r²SCAN predicts that La$_2$Ni$_4$Sb$_3$P (No. 115) has an energy above the convex hull of 73 meV atom⁻¹, an energy of cohesion of 4.53 eV per atom, a DOS at the Fermi level of 0.38 per eV per atom, an unrenormalised electronic heat capacity coefficient of 8.9 mJ/(mol K²), a crystal density of 7.88 g/cm3 and a ΔE$_f$ with SOC of -0.777 eV per atom. Experiment gives MgAgSb (F-43m) a linear thermal expansion coefficient of 21 10⁻⁶/K (300 to 693 K, high-temperature powder X-ray diffraction). r²SCAN gives half-Heusler MgAgSb a mean coefficient of linear thermal expansion at room temperature of 17.37 ppm/°C, a Grüneisen parameter at room temperature of 1.974, a heat capacity at constant pressure (300 K) of 74.64 J/(mol K) and a S_298.15 of 119.61 J/(mol K).